Calculations on zinc telluride (ZnTe) [#216] with PBEsol yield a mean linear thermal expansion coefficient at 300 K of 8.099 10⁻⁶/K, a mean Grüneisen parameter at 300 K of 0.859, a heat capacity at constant pressure at 300 K of 48.38 J/(mol K) and an entropy at 298.15 K of 81.84 J/(mol K). Measurements on it find a linear thermal expansion coefficient of 8.3 10⁻⁶/K, a Grüneisen parameter of 0.07 (zincblende, low-temperature limit, from thermal expansion), a heat capacity of 11.9 cal/(mol K) and a standard entropy of 81.94 J/(mol K) (298.15 K, adiabatic calorimetry).
With PET-OMAD-S (machine-learned potential), we obtain for rock-salt yttrium monosulphide (YS) a mean linear thermal expansion coefficient at 300 K of 11.42 10⁻⁶/K, a mean Grüneisen parameter at 300 K of 1.769, a heat capacity at constant pressure at 300 K of 46.42 J/(mol K) and an entropy at 298.15 K of 59.56 J/(mol K).
Calculations on zinc-blende CdS [F-43m] with PBEsol yield a mean linear thermal expansion coefficient at 300 K of 3.741 10⁻⁶/K, a mean Grüneisen parameter at 300 K of 0.449, a heat capacity at constant pressure at 300 K of 46.32 J/(mol K) and an entropy at 298.15 K of 72.50 J/(mol K). Experimentally, CdS (P63mc) has a Grüneisen parameter of 0.61 (298 K) and a heat capacity of 46.2 J/(mol K). Experimentally, CdS (hexagonal, P63mc) has a linear thermal expansion coefficient of 4 10⁻⁶/K (300 K). Experimentally, CdS (wurtzite, P63mc) has a standard entropy of 71 J/(mol K) (298 K).
With PET-OMAD-S (machine-learned potential), we obtain for Zr₃HfN₄ [#221] a mean linear thermal expansion coefficient at 300 K of 6.529 10⁻⁶/K, a mean Grüneisen parameter at 300 K of 1.751, a heat capacity at constant pressure at 300 K of 158.08 J/(mol K) and an entropy at 298.15 K of 159.12 J/(mol K).
Calculations on rock-salt RbBr [Fm-3m] with PBEsol yield a mean linear thermal expansion coefficient at 300 K of 39.60 10⁻⁶/K, a mean Grüneisen parameter at 300 K of 1.621, a heat capacity at constant pressure at 300 K of 52.24 J/(mol K) and an entropy at 298.15 K of 108.22 J/(mol K). In experiments on it, the linear thermal expansion coefficient is 37.43 10⁻⁶/K (NaCl structure, 298 K, X-ray camera), the Grüneisen parameter is 1.47 (300 K), the heat capacity is 12.68 cal/(mol K) (298 K) and the standard entropy is 110 J/(mol K) (298.15 K, evaluated compilation).
With PET-OMAD-S (machine-learned potential), we obtain for h-scandium(III) nitride (ScN) [#194] a mean linear thermal expansion coefficient at 300 K of 6.125 10⁻⁶/K, a mean Grüneisen parameter at 300 K of 1.271, a heat capacity at constant pressure at 300 K of 37.42 J/(mol K) and an entropy at 298.15 K of 30.42 J/(mol K). Experimentally, ScN (Fm-3m) has a heat capacity of 37.1 J/(mol K) (298.15 K) and a standard entropy of 7.1 cal/(mol K) (298 K). Experimentally, ScN (face-centred cubic, Fm-3m) has a linear thermal expansion coefficient of 8.4 10⁻⁶/K (293 to 1343 K).
With PBEsol, we obtain for sylvite (muriate of potash) (KCl) a mean linear thermal expansion coefficient at 300 K of 38.02 10⁻⁶/K, a mean Grüneisen parameter at 300 K of 1.606, a heat capacity at constant pressure at 300 K of 51.22 J/(mol K) and an entropy at 298.15 K of 82.98 J/(mol K). Experimentally, KCl (Fm-3m) has a linear thermal expansion coefficient of 36.6 10⁻⁶/K (300 K), a Grüneisen parameter of 1.6 (298.15 K, thermodynamic), a heat capacity of 51.29 J/(mol K) (sylvite, 298 K) and a standard entropy of 19.73 cal/(mol K) (sylvite, 298 K).
With PBEsol, we obtain for Al₃BP₄ [#215] a mean linear thermal expansion coefficient at 300 K of 3.386 10⁻⁶/K, a mean Grüneisen parameter at 300 K of 0.560, a heat capacity at constant pressure at 300 K of 158.00 J/(mol K) and an entropy at 298.15 K of 150.16 J/(mol K).
With PBEsol, we obtain for zinc-blende aluminum monophosphide (AlP) [#216] a mean linear thermal expansion coefficient at 300 K of 2.898 10⁻⁶/K, a mean Grüneisen parameter at 300 K of 0.452, a heat capacity at constant pressure at 300 K of 41.32 J/(mol K) and an entropy at 298.15 K of 42.46 J/(mol K). Measurements on it find a linear thermal expansion coefficient of 4.5 10⁻⁶/K (zinc blende), a heat capacity of 42.14 J/(mol K) (300 K, handbook value) and a standard entropy of 47.3 J/(mol K) (zincblende, 298.15 K).
Calculations on rock-salt lithium chloride (LiCl) with PBEsol yield a mean linear thermal expansion coefficient at 300 K of 40.92 10⁻⁶/K, a mean Grüneisen parameter at 300 K of 1.853, a heat capacity at constant pressure at 300 K of 48.98 J/(mol K) and an entropy at 298.15 K of 57.46 J/(mol K). As measured, it has a linear thermal expansion coefficient of 44 10⁻⁶/K, a Grüneisen parameter of 1.54 (expansion), a heat capacity of 12 cal/(mol K) (298 K) and a standard entropy of 59.33 J/(mol K) (298.15 K).
With PET-OMAD-S (machine-learned potential), we obtain for Mg4Se3S [Pm-3m] a mean linear thermal expansion coefficient at 300 K of 17.37 10⁻⁶/K, a mean Grüneisen parameter at 300 K of 1.751, a heat capacity at constant pressure at 300 K of 192.16 J/(mol K) and an entropy at 298.15 K of 256.16 J/(mol K).
With PBEsol, we obtain for BaSrNBr [P2/m] a mean linear thermal expansion coefficient at 300 K of 16.71 10⁻⁶/K, a mean Grüneisen parameter at 300 K of 1.532, a heat capacity at constant pressure at 300 K of 97.32 J/(mol K) and an entropy at 298.15 K of 161.76 J/(mol K).